First-principles data

## monoclinic C8H9F8N4NiP [C2/c]
r2SCAN+rVV10 results
n-type DOS effective mass: 9.1 mₑ
electron effective density of states (Nc) at 300 K: 6.8e+20 per cm³
energy of the next same-spin conduction band above the lowest conduction band: 0.00 eV
effective mass of holes: 26 mₑ
hole density-of-states effective mass: 13 mₑ
effective density of states at the valence band edge at 300 K: 1.2e+21 per cm³

## tetragonal ordered MgSn0.5Ge0.5P2 [I-4], Co_Sn
r2SCAN, against HSE06's band edges results
donor ionization energy: 1.70 eV
acceptor ionization energy ΔEA from the valence band edge: 0.78 eV
deepest defect energy level (above the VBM or below the CBM, whichever is closer): 0.98 eV
photon energy ħω_max at the maximum of the defect emission band: 1.17 eV
classical capture barrier: 2.71 eV

## tetragonal Sc4ZrCu intermetallic [P4/mmm]
DFT-r2SCAN results
formation enthalpy: -0.04 eV/atom

## BaLaF5 [C2/c], neutral F vacancy (3-fold site), 28-atom cell
DFT-r2SCAN results
M_tot per cell: 1 μB
largest local spin magnetic moment μ_spin: 0.095 μB

## SiGe (110)–CuGa2 interface
DFT-r2SCAN results
interfacial energy: 0.74 J/m2

## monoclinic La2Pd2In3 intermetallic [C2/m]
DFT-r2SCAN results
absorption cross section per unit volume of a small sphere in water from 400 to 700 nm: 19 μm²/μm³
absorption cross section per unit volume of a small sphere in water from 700 to 1350 nm: 5.2 μm²/μm³

## Hf4CoCuP2 [Pm]
DFT-r2SCAN results
mean net atomic charge of Hf from Bader analysis: 1.51 e
mean net atomic charge of Co from Bader analysis: -1.43 e
mean net atomic charge of Cu from Bader analysis: -1.22 e
mean net atomic charge of P from Bader analysis: -1.70 e

## trigonal YO (yttrium oxide) [P-3m1]
r2SCAN+rVV10 results
layer exfoliation energy: 125.8 meV/Å^2
energy cost per atom of exfoliating a layer: 377 meV atom⁻¹
Φ_monolayer: 3.77 eV
single-layer total magnetization: 0.99 μB per formula unit
single-layer thickness (outermost atoms, center to center): 2.82 Å

## Al4N3P [P3m1]
rev-vdW-DF2 results
electronic density of states near the Fermi level (within about 0.2 eV): 0.052 states/eV per atom

## monoclinic Ca2LaNbO6 (calcium lanthanum niobium oxide) [Pc], Ce_Ca, Wyckoff position 2a (0.23, 0.25, 0.75)
r2SCAN with HSE06 band edges results
remark: further charges may be stable
ZPL position for hole capture by a center of charge +1: 3.49 eV
Franck–Condon relaxation energy on hole trapping by the +1 charge state: 1.03 eV
avg. phonon energy (h⁺ capture at q = +1): 73 meV
Huang–Rhys factor (lower bound) for hole capture in the +1 charge state: 14.1
classical barrier for nonradiative hole capture in charge state +1: 1.47 eV
peak emission energy Eem for hole capture at charge +1 (if radiative): 2.46 eV

## tetragonal Y2Mo2O7 (yttrium molybdenum oxide) [I4_1/a]
r2SCAN+U results
TC: 121 K
TMF: 184 K
ΘCW: 184 K
bandwidth of spin-wave excitations: 68 meV
spin wave stiffness parameter Dsw: 104 meV Å²
A_exch: 1.2 pJ/m
observed: Y2Mo2O7 (Fd-3m): Curie-Weiss temperature -200 K

## Th6Mn23-type Y6Fe23
DFT-r2SCAN results
λ at the reflectance dip: 550 nm
dip reflectance: 50 %

## In0.5625Al0.25Ga0.1875P/In0.4375Al0.3125Ga0.25P heterojunction (substrate: GaAs(110))
HSE06 + SOC results
hole barrier from In0.5625Al0.25Ga0.1875P into In0.4375Al0.3125Ga0.25P: 0.079 eV

## triclinic K2MnSnCl6 (potassium manganese tin chloride) [P-1]
r2SCAN+U+rVV10 results
shortest Mn–Cl distance: 2.53 Å
shortest Sn–Cl distance: 2.80 Å
shortest K–Cl distance: 3.10 Å

## MgB7 [Imma], Pd on B's site
the study of a defect (r2SCAN, against HSE06's band edges) results
defect formation energy at mid-gap under the most favorable growth conditions: 4.38 eV

## monoclinic C4H5DyN2O7S [P2_1/c]
r2SCAN+rVV10 results
G-modulus: 20.9 GPa
E: 54.0 GPa
Poisson's ratio: 0.29
density: 3.18 g/cm3
bulk modulus: 41.5 GPa
elastic anisotropy (universal index): 2.4